Task: estimate the r2SCAN+rVV10 result for CaBaTe2 (R-3m).
Answer: formation energy per atom -2.00 eV per atom

Task: estimate the PBEsol result for Zr3P2Te (R-3m).
Answer: formation energy per atom -1.34 eV per atom

Q: What does PET-MAD-S 1.6+D3(BJ) (machine-learned potential) give for an isolated sheet of WSSe (R3m) (3 layers)?
A: The cleavage energy is 0.53 J m⁻².

When Al0.5In0.5N (alloy, wurtzite, P63mc) is measured, the optical gap is 2.56 eV (film, sputtered on sapphire, degenerate n-type 10^20-10^21 cm-3, Burstein-Moss shifted).
Q: What does PBE give for AlInN2 (I-42d)?
A: The theoretical min. direct gap is 1.295 eV.

Q: What does G0W0 with spin-orbit coupling give for Sr2NF (R-3m)?
A: The theoretical band-gap energy is 2.89 eV.

Q: What does r2SCAN+U give for AmCrBa2O6 (Fm-3m)?
A: The ρ is 7.82 g/cm3.

Q: What does HSE06 give for KTl2F3 (I4/mmm)?
A: The theoretical smallest direct band-gap energy E_g,dir is 3.84 eV.

Task: estimate the r2SCAN+rVV10 result for the (0001) surface of HfSn2S6 (P-3m1).
Answer: E_vac − E_VBM 6.81 eV

Q: What does an optimally tuned hybrid with spin-orbit coupling give for TaRb3S4 (I-43m)?
A: The theoretical band-gap energy is 4.59 eV.

Q: What does r2SCAN give for Zn2SrSb2 (P-3m1) (+4.5% biaxial strain in the (0001) plane) (remark: doubtful)?
A: The N(E) within ~0.2 eV of E_F is 0.051 states/eV per atom.

Q: What does r2SCAN give for CsAu2Sb (R-3m)?
A: The volume is 43.8 Å³/atom.

In the lab, FePO4 (Pnma) shows an ordered moment of 4.15 μB (for Fe, at 2 K, by neutron diffraction, on a powder).
Q: What does PBEsol give for FePO4 (Cmcm) (spins alternating (001) planes)?
A: The highest spin magnetic moment among all atomic sites is 3.671 μ_B and the ΔE relative to the FM-initialized calculation is -79.85 meV per Fe atom.